1. TlHoSe2 in R-3m: r²SCAN+rVV10 and r²SCAN electron Fröhlich coupling constant 1.85, e⁻ polaron binding energy 37 meV, electron polaron effective mass 0.87 m0, hole Fröhlich parameter αh 1.22, polaron binding energy for holes 25 meV, hole-polaron mass m_pol 0.33 m0
2. NaAlMo2O8 in C2/c, no. 15: r2SCAN meta-GGA elastic constant C44 29.4 GPa, elastic constant C55 22.8 GPa, elastic constant C66 31.9 GPa, elastic constant C15 -1.7 GPa, elastic constant C25 -9.9 GPa, elastic constant C35 -6.9 GPa
3. Ag2CoSiO4 in I-42m, no. 121: N12 density of states N(E) averaged over approximately EF ± 0.2 eV 0.102 states/eV per atom, spin polarization P close to the Fermi level -88.44 %, maximum site-projected spin moment 2.472 μ_B
4. CuSeO4 in P21/m, at 600 K: r2SCAN meta-GGA intragrain lattice thermal conductivity along a for a grain size of 100 nm 2.1 W/m·K, lattice thermal conductivity κL of an individual 100 nm crystallite along the b axis 1.5 W/m·K, c-axis lattice thermal conductivity of a single 100 nm grain 1.2 W/m·K
5. CoNi3 in I4/mmm, no. 139: r2SCAN meta-GGA magnetic moment 0.99 μB per atom; vs experiment: CoNi3 (alloy, Fm-3m): saturation moment per atom = 0.9625 μB (magnetic induction)
6. Pt2Cu3Au2 in C2/m: r2SCAN meta-GGA density of states at the Fermi level 0.36 per eV per atom
7. chalcopyrite ZnSnSb2: r²SCAN+rVV10 cell volume per atom 31.1 Å^3/atom
8. Ni3Ge4 in C2/m, no. 12: r2SCAN meta-GGA volume-specific absorption cross-section σ_abs/V of a small sphere in H₂O (400–700 nm) 13 μm²/μm³, volume-specific absorption cross-section σ_abs/V of a small sphere in H₂O (700–1350 nm) 4.9 μm²/μm³
9. LaPtPdIn2 in P4/nmm: PBEsol+DMFT maximum PM-phase persistent d-shell moment 0.020 μ_B, maximum equal-time d-shell moment 0.679 μ_B, quasiparticle mass renormalization 1.005
10. β-Ga2O3, C_O-Fe_Ga complex: r2SCAN meta-GGA (remark: the host may rearrange around C_O–Fe_Ga(+5); C_O–Fe_Ga(+5) may not be converged) pair binding energy for C_O⁴⁺ + Fe_Ga⁺ → (C_O-Fe_Ga)⁵⁺ (> 0 is attractive) 0.11 eV
11. SrLaAsSe in R3m, no. 160, at T = 600 K: r²SCAN+rVV10 intragrain lattice thermal conductivity along a for a grain size of 100 nm 3.5 W/m·K, lattice thermal conductivity κL of an individual 100 nm crystallite along the b axis 3.5 W/m·K, c-axis lattice thermal conductivity of a single 100 nm grain 2.5 W/m·K
12. stannite Cu2ZnGeSe4 in I-42m, no. 121: PET-OMat-S (machine-learned potential) lowest q = 0 optical phonon frequency ν_opt (minus sign if imaginary) 62.04 cm⁻¹
13. C10H8N12O2Zn2 in C2/c, no. 15: r²SCAN+rVV10 principal EFG component Vzz at the Zn site 4.77 ×10²¹ V/m², (Vxx − Vyy)/Vzz at the Zn site 0.54, Zn NQCC (absolute value) 14.1 MHz, frequency of the uppermost Zn NQR line 4.01 MHz, principal EFG component Vzz at the O site 13.5 ×10²¹ V/m², (Vxx − Vyy)/Vzz at the O site 0.87
14. KZrSe2F in P21/m, no. 11: r²SCAN+rVV10 energy above the ground-state hull 0.0 meV/atom, E_coh per atom 4.89 eV per atom, density 4.12 g cm⁻³
15. CmI3 in R-3, no. 148: HSE06 hybrid DFT calculated Eg (direct) 4.05 eV, calculated band gap including spin-orbit coupling 3.19 eV
16. Ti2GaC MAX phase in P63/mmc, no. 194, Au at infinite dilution: r2SCAN meta-GGA (remark: it replaces Ga; with a chemical potential of -0.89 eV for the replaced atom) solution energy E_sol (elemental solute reference) -0.16 eV
17. SrP (10-10) (P-62m)/ScAlN2 (010) (Pmc21) [wurtzite (10-10)] heterojunction: r²SCAN+rVV10 with HSE06 band edges VBM of SrP relative to ScAlN2 1.51 eV, CBM of SrP relative to ScAlN2 -1.57 eV
18. BaCaTaNbO6 in F-43m, no. 216: DFT-LDA formation energy per atom -3.25 eV per atom
19. HfCo8Zn3 in P3m1, no. 156: r²SCAN with spin–orbit coupling magnetization due to electron spin 0.96 T
20. NbCoPt6 in C2/m, no. 12: r2SCAN meta-GGA cell volume per atom 15.1 Å^3/atom
21. Ti6Sn7O26 in P21/c, no. 14: r2SCAN meta-GGA formation energy per atom -2.53 eV per atom
22. Ni1.25Mg0.75GeO4 in Fd-3m, random alloy: r²SCAN+U cell volume per atom 10.0 Å^3/atom
23. WMoTe3Se in P3m1, no. 156, at T = 600 K: r²SCAN+rVV10 Λ_median of heat-carrying phonons 56 nm, median speed of heat-carrying phonons 2.2 km s⁻¹, median relaxation time of heat-carrying phonons 23 ps
24. LaIrP in I41md, no. 109: r2SCAN meta-GGA SC gap 0.85 meV, relative variation of the superconducting energy gap Δ 39 %, London magnetic penetration depth 83 nm, coherence length ξ 54 nm, Sommerfeld constant γ including the electron-phonon factor (1 + λ) 6.6 mJ/(K² mol of formula units), sum of the spin-up and spin-down DOS at the Fermi energy 0.52 per eV per atom